DFT results

## NaBiHf2O6 in R3
HSE06 with spin-orbit coupling results
calculated band gap: 4.21 eV

## cubic HgTm in Pm-3m, No. 221
r2SCAN meta-GGA results
remark: 4f levels left out
calculated band gap: 0.00 eV

## rhombohedral Hf4La2O11 in R-3c, No. 167
r2SCANh results
calculated band gap: 4.45 eV

## rock-salt SrTe in Fm-3m, at 0.5 GPa
GW (G0W0 from PBE) results
calculated band gap: 2.71 eV
expt.: SrTe (Fm-3m) at ambient pressure: smallest direct gap 3.6 eV (optical spectroscopy)

## antifluorite Li2Te
GW (G0W0 from LDA) results
calculated band gap: 3.63 eV

## frankdicksonite (BaF2), under an applied pressure of 10 GPa
GGA-PBEsol results
calculated band gap: 7.20 eV
expt.: BaF2 (Fm-3m) at ambient pressure: band gap 10.6 eV

## CsCl-type RuTi, ε_biax = +0.5% in the (001) plane
PBE+rVV10L results
calculated band gap: 0.00 eV
expt.: unstrained RuTi (B2, Pm-3m): band gap 0 eV (a metal, no gap)

## tetragonal ZnCdSe2 in P-4m2, No. 115, under an applied pressure of 2 GPa
HSE06@PBE results
calculated band gap: 1.83 eV
expt.: ZnCdSe2 (alloy, F-43m) at ambient pressure: band gap 2.1 eV (experimental value quoted from Adachi's 2009 compilation)

## triclinic CoLiO2 in P-1, No. 2
HSE06 hybrid DFT results
calculated band gap: 2.04 eV

## tetragonal In6YP7S28 in I-4, No. 82
r2SCAN meta-GGA results
calculated band gap: 2.38 eV

## chalcopyrite NaPN2 in I-42d, No. 122
HSE06 hybrid DFT results
calculated band gap: 6.18 eV

## trigonal Pb3STe2 in P-3m1, No. 164
revTPSS results
calculated band gap: 0.62 eV

## antifluorite Rb2Se, ε_biax = +1.5% in the (001) plane
WC results
calculated band gap: 1.77 eV

## orthorhombic Ta2ZnBa3O9 in Immm, No. 71
r2SCANh results
calculated band gap: 4.23 eV

## Pb4SbF11 in I4
HSE06 hybrid DFT results
calculated band gap: 5.76 eV

## orthorhombic SnZr3O8 in Immm, No. 71
HSE06 hybrid DFT results
calculated band gap: 4.24 eV

## tetragonal Mo2Ca2SrBa3O12 in P-4m2, No. 115
HSE06@PBE results
calculated band gap: 3.92 eV

## tetragonal UCa3N4 in I4/mmm, No. 139
r2SCAN+rVV10 results
calculated band gap: 1.58 eV

## monoclinic BeZn7Si4O16 in P2, No. 3
HSE06 hybrid DFT results
calculated band gap: 4.83 eV

## orthorhombic MgSrH2F2 in Cmc2_1, No. 36
r2SCAN+rVV10 results
calculated band gap: 4.21 eV

## Mg3ZnS4 in P-43m
HSE06 hybrid DFT results
calculated band gap: 4.15 eV

## triclinic GaScAg2F12 in P-1, No. 2
r2SCAN+rVV10 results
calculated band gap: 1.02 eV

## monoclinic Sn13Nb in Pm, No. 6
r2SCAN meta-GGA results
calculated band gap: 0.00 eV

## monoclinic NbAuCs2S4 in P2_1/m, No. 11
HSE06 hybrid DFT results
calculated band gap: 2.60 eV

## Li2CeAs2 in P-3m1
HSE06 hybrid DFT results
calculated band gap: 1.24 eV

## orthorhombic ZrNa2F6 in Fddd, No. 70
r2SCAN meta-GGA results
calculated band gap: 7.51 eV

## rhombohedral AcNaS2 in R-3m, No. 166
HSE06 hybrid DFT results
calculated band gap: 3.60 eV

## La2YScO6 in R3
HSE06 hybrid DFT results
calculated band gap: 6.02 eV

## tetragonal ZnLaSbO in P4/nmm, No. 129
HSE06 hybrid DFT results
calculated band gap: 0.61 eV

## MgZnO2 in P4/mmm
GW (G0W0 from PBE) results
calculated band gap: 3.36 eV
expt.: Mg0.5Zn0.5O (alloy): band gap 4.5 eV (film)

## hexagonal Rh3CsS4 in P6/mmm, No. 191
HSE06 hybrid DFT results
calculated band gap: 0.00 eV

## monoclinic Sn3Cd3Ni2Ag2 in Pm, No. 6
GGA-PBE results
calculated band gap: 0.00 eV